{"formula": "Ca2ZnSbN", "sg": "P4/mmm", "case": "electrons", "xc": "HSE06 + SOC", "600 K Seebeck coefficient when doped to 1e+18 carriers per cubic centimeter [μV K⁻¹]": 25, "600 K Seebeck coefficient when doped to 1e+19 carriers per cubic centimeter [μV K⁻¹]": 24, "600 K Seebeck coefficient when doped to 1e+20 carriers per cubic centimeter [μV K⁻¹]": 18, "600 K Seebeck coefficient when doped to 1e+21 carriers per cubic centimeter [μV K⁻¹]": -38}
{"formula": "KPbLaBr6", "sg": "P-31c", "xc": "r2SCAN+rVV10", "V_zz at the K nucleus [×10²¹ V/m²]": 0.38, "electric field gradient asymmetry η at the potassium nucleus": 0.00, "magnitude of the K quadrupole coupling constant [MHz]": 0.559, "K NQR frequency ν_NQR (highest line) [MHz]": 0.279, "V_zz at the Pb nucleus [×10²¹ V/m²]": 2.23, "electric field gradient asymmetry η at the lead nucleus": 0.00}
{"formula": "Ra2Pu2O7", "sg": "Imma", "xc": "r2SCAN+U", "energy above the convex hull [meV atom⁻¹]": 5, "ρ [g/cm^3]": 9.00}
{"formula": "La8SnSb3Te4", "sg": "R-3m", "xc": "r2SCAN+rVV10", "reflectance at a wavelength of 450 nm [%]": 32, "reflectance at a wavelength of 550 nm [%]": 34, "reflectance at a wavelength of 633 nm [%]": 30, "reflectance at a wavelength of 650 nm [%]": 30}
{"formula": "Pd2AgZn5", "sg": "I4/mmm", "xc": "DFT (r2SCAN)", "absorptive part of the interband relative permittivity at 3 eV": 6.9, "absorptive part of the interband relative permittivity at 5 eV": 5.0}
{"formula": "Fe0.5Y0.5Pd3", "sg": "Pm-3m", "case": "random solid solution", "xc": "DFT (r2SCAN)", "average nearest-neighbor distance d(Fe–Pd) [Å]": 2.77, "average nearest-neighbor distance d(Y–Pd) [Å]": 2.87}
{"formula": "C2H5AgN2O5", "sg": "P21", "xc": "r2SCAN+rVV10 shifted to the HSE06 gap", "refractive index n (λ → ∞)": 1.73, "electronic part of the relative permittivity (ε_el)": 2.99, "589 nm refractive index": 1.76, "optical anisotropy Δn in the long-wavelength limit": 0.142, "birefringence at a wavelength of 589 nm": 0.151, "V_d": 37}
{"formula": "Sr3Ni2Ga3", "sg": "C2/m", "xc": "DFT (r2SCAN)", "C_abs/V of a small sphere in water (400–700 nm) [μm²/μm³]": 30, "C_abs/V of a small sphere in water (700–1350 nm) [μm²/μm³]": 6.4}
{"formula": "Zr2WO4(PO4)2", "sg": "Pbcn", "case": "Tb on Zr's site", "xc": "hybrid DFT (HSE06)", "remark": "further charges may be stable; 4f levels left out", "charge-state transition level (0/-) referenced to the VBM [eV]": 0.80, "charge-state transition level (0/-) under the CBM [eV]": 4.48}
{"formula": "MnFeOTe", "sg": "P21/m", "case": "absolute temperature 300 K", "xc": "DFT (r2SCAN)", "median group velocity of heat-carrying phonons along the direction of lowest thermal conductivity [km s⁻¹]": 1.1, "κ-weighted median phonon lifetime for transport along the least conductive direction [ps]": 21}
{"formula": "Ca4LaO(BO3)3", "sg": "Cm", "xc": "vdW-DF3-opt2", "elastic modulus C33 [GPa]": 156, "elastic modulus C44 [GPa]": 31.3, "elastic modulus C66 [GPa]": 46.7}
{"formula": "TlZnInI2Br4", "sg": "C2", "xc": "r2SCAN+D3(BJ)-ATM", "atomic volume [Å³/atom]": 34.6}
{"formula": "MgIrPdGa", "sg": "Pmmm", "xc": "DFT (r2SCAN)", "computed SOC-corrected band gap [eV]": 0.00}
{"formula": "CrSn(PO4)2", "sg": "P21/m", "case": "absolute temperature 600 K", "xc": "r2SCAN+U", "phonon thermal conductivity in the a direction inside one 100 nm grain [W/(m·K)]": 1.8, "lattice thermal conductivity κ_L of an individual 100 nm crystallite along the b axis [W/(m·K)]": 2.0, "c-axis lattice thermal conductivity of a single 100 nm grain [W/(m·K)]": 1.8}
{"formula": "KTaSe3", "sg": "P63mc", "xc": "r2SCAN+rVV10", "C_abs/V of a small sphere in water (400–700 nm) [μm²/μm³]": 18, "C_abs/V of a small sphere in water (700–1350 nm) [μm²/μm³]": 2.6}
{"formula": "ZrCuAg", "sg": "P4/nmm", "xc": "DFT (LDA)", "formation enthalpy [eV/atom]": -0.04}
{"formula": "CdSiO3", "sg": "P21/c", "expt.": "a = 6.946, b = 7.256, c = 15.07 Å (on the paper's own axes)", "xc": "revPBE", "lattice parameter a [Å]": 7.107, "length of lattice vector b [Å]": 7.439, "unit-cell parameter c [Å]": 15.560, "lattice parameter β [deg]": 95.39}
{"formula": "Cu2HgSnTe3Se", "sg": "Cm", "xc": "HSE06 + SOC", "intrinsic S at 300 K [μV K⁻¹]": -145, "intrinsic S at 600 K [μV K⁻¹]": -113, "intrinsic S at 900 K [μV K⁻¹]": -95}
{"formula": "Sc2Cr4Ni3C3", "sg": "C2/c", "xc": "DFT (r2SCAN)", "V_zz at the Sc nucleus [×10²¹ V/m²]": 1.94, "electric field gradient asymmetry η at the scandium nucleus": 0.43, "magnitude of the Sc quadrupole coupling constant [MHz]": 10.3, "Sc NQR frequency ν_NQR (highest line) [MHz]": 2.17}
{"formula": "Sr6LaMn(BO3)6", "sg": "P-1", "xc": "Boltzmann equation in r2SCAN+U", "remark": "without scattering by spins", "ratio of maximum to minimum directional lattice thermal conductivity at 300 K from the Boltzmann transport equation with r2SCAN+U": 1.14, "lattice thermal conductivity along the least conductive direction at 300 K (BTE, r2SCAN+U) [W/(m·K)]": 1.21, "κ_l,avg at T = 300 K from r²SCAN+U [W/(m·K)]": 1.30}
{"formula": "Y3CuSi2", "sg": "Pnma", "xc": "DFT (r2SCAN)", "average vacancy-set energy [eV]": 1.79}
{"formula": "ScNbRu2", "sg": "Pmma", "xc": "DFT (r2SCAN)", "reflectance at a wavelength of 450 nm [%]": 56, "reflectance at a wavelength of 550 nm [%]": 57, "reflectance at a wavelength of 633 nm [%]": 58, "reflectance at a wavelength of 650 nm [%]": 58}
{"formula": "BPSe4", "sg": "I-4", "case": "hole transport", "xc": "HSE06 + SOC", "peak relaxation-time-normalized power factor at 300 K with S at least 100 μV K⁻¹ in absolute value [×10¹⁰ W/(m K² s)]": 2.9, "peak relaxation-time-normalized power factor at 600 K with S at least 100 μV K⁻¹ in absolute value [×10¹⁰ W/(m K² s)]": 19}
{"formula": "Ba2AuN", "sg": "R-3m", "xc": "r2SCAN+rVV10", "average phonon frequency of the Ba atoms [1/cm]": 90, "average phonon frequency of the Au atoms [1/cm]": 44, "average phonon frequency of the N atoms [1/cm]": 244}